First-principles data

Measurements on TeO2 (Pbca) find an optical gap of 3.7 eV (optical absorption).
Q: What does HSE06 give for beta-tellurium(IV) oxide [Pbca, No. 61]?
A: The calculated E_gap is 3.44 eV.